DFT results

DFT (r2SCAN) predicts that BaPt2In2 (P4/nmm) has an average volume per atom of 24.6 Å^3/atom.
BLYP predicts that fluorite-type titanium(II) hydride has an average volume per atom of 7.5 Å^3/atom. Experiment gives TiH2 (Fm-3m) a volume of 7.25 Å³/atom (diffraction).
DFT (r2SCAN) predicts that Cd4BiTeSBr (I-4m2) has an average volume per atom of 26.3 Å^3/atom.
DFT (PBEsol) predicts that ordered In0.5Al0.5P0.5Sb0.5 (Pmm2) (pressure: 6 GPa) has an average volume per atom of 24.7 Å^3/atom.
hybrid DFT (HSE06) gives NbPt3 (Pm-3m) (+1% equibiaxial strain in (001)) an average volume per atom of 15.6 Å^3/atom. Experimentally, unstrained NbPt3 (P21/m) has a volume of 15.35 Å³/atom (diffraction).
DFT (r2SCAN) gives Ti2AlN (Cmcm) (nonmagnetic calculation) an average volume per atom of 12.8 Å^3/atom.
DFT (r2SCAN) predicts that Sn2As2S5 (P-3m1) has an average volume per atom of 22.5 Å^3/atom.
DFT (PBEsol) predicts that K2AgNbO4 (I-4) has an average volume per atom of 18.9 Å^3/atom.
rVV10 predicts that Zn3InAlS6 (R3m) has an average volume per atom of 21.1 Å^3/atom.
DFT (r2SCAN) predicts that CsNa2YBi2 (Pbcm) has an average volume per atom of 38.9 Å^3/atom.
DFT (r2SCAN) gives BaLaLuO2 (P4/mmm) (1 + 1 superlattice) an average volume per atom of 30.8 Å^3/atom.
r²SCAN+D3 predicts that Na2Ti2As2O (I4/mmm) has an average volume per atom of 17.5 Å^3/atom.
DFT (r2SCAN) gives Rb2PaTaO6 (P4mm) an average volume per atom of 15.2 Å^3/atom.
DFT (r2SCAN) predicts that CsYBeF6 (P21/m) has an average volume per atom of 14.7 Å^3/atom.
DFT (PBEsol) gives Ti2NbIr9 (P-3m1) an average volume per atom of 14.3 Å^3/atom.
DFT (r2SCAN) gives Sr2AuIn5 (Cmcm) an average volume per atom of 28.1 Å^3/atom.